First-principles data

With r2SCAN, we obtain for LiH3As2O7 (#12) a field gradient Vzz (Li) of -0.13 ×10²¹ V/m², a field gradient's asymmetry (Li) of 0.59, a quadrupole coupling size (Li) of 0.125 MHz and a highest NQR line (Li) of 0.066 MHz.
Calculations on MnNi5Pd2 (I4/mmm) with r2SCAN yield a magnetic moment of 0.95 μB/atom.
With r2SCAN+rVV10, we obtain for glassy Nb0.49Ta0.31Zr0.2O2.4 (remark: a learned potential made the glass) a density of 5.514 g/cm³, a Young's modulus of 81.048 GPa, a mean coordination of the cations of 5.856, a mean bond length of 2.003 Å and a formation energy of -3.037 eV/atom.
Calculations on WS2 (#187) with r2SCAN+rVV10 shifted to the HSE06 gap yield a refractive index at 589 nm (across c) of 3.99 and a refractive index at 589 nm (along c) of 2.75. Measurements on WS2 (P63/mmc) find a refractive index of 3.75 (at 1550 nm, in the basal plane, spectroscopic ellipsometry). Measurements on WS2 (layered, uniaxial, P63/mmc) find a refractive index of 2.44 (at 1550 nm, along c, spectroscopic ellipsometry).
With HSE06, we obtain for Hf on La's site next to interstitial H in hexagonal La2O3 (P-3m1) a binding energy (positive if they attract) (Hf_La(+1) + H_i(+1) → Hf_La–H_i(+2)) of 0.40 eV and a binding energy (positive if they attract) (Hf_La(+1) + H_i(-1) → Hf_La–H_i(0)) of 0.37 eV.
With r2SCAN+U+rVV10, we obtain for Cs3AgMn2Br8 (#164) an energy above hull of 57 meV/atom and a density of 4.13 g/cm³.
Calculations on TiSe5 (#63) with r2SCAN+D3(BJ) yield a longest distance from Se to its first shell of neighbours of 2.932 Å.
With r2SCAN, we obtain for CaRhPdGe2 (I-4m2) a states at the Fermi level of 0.53 per eV per atom.
With r2SCAN+rVV10, we obtain for Sc2IBr3 (C2/m) a layer ionisation energy of 4.11 eV, a layer electron affinity of 3.77 eV, a layer net moment of 0.00 μB per formula unit, a layer thickness between outermost nuclei of 3.80 Å, a layer strain when freed of 0.0 % and a layer spacing in the crystal of 6.86 Å.
With r2SCAN, we obtain for NbVInC (P-3m1) an elastic constant C33 of 275.8 GPa, an elastic constant C44 of 107.8 GPa, a Poisson's ratio (Hill average) of 0.238, a longitudinal speed of sound in a polycrystal of 6.172 km/s, a transverse speed of sound in a polycrystal of 3.620 km/s and an elastic Debye temperature of 488.4 K.
With r2SCAN+rVV10, we obtain for BaLaTe4 (#12) (remark: metallic, and in good metals electrons carry most of the heat) a bulk over shear modulus of 1.99, a longitudinal sound speed of 3.20 km/s, a transverse sound speed of 1.76 km/s, a mean sound speed of 1.96 km/s, a Debye temperature of 177 K and a minimum lattice thermal conductivity of 0.34 W/(m K).
With r2SCAN+rVV10, we obtain for NbPtSe5 (Cmcm) a nearest neighbours (Pt–Se) of 2.49 Å and a nearest neighbours (Nb–Se) of 2.62 Å.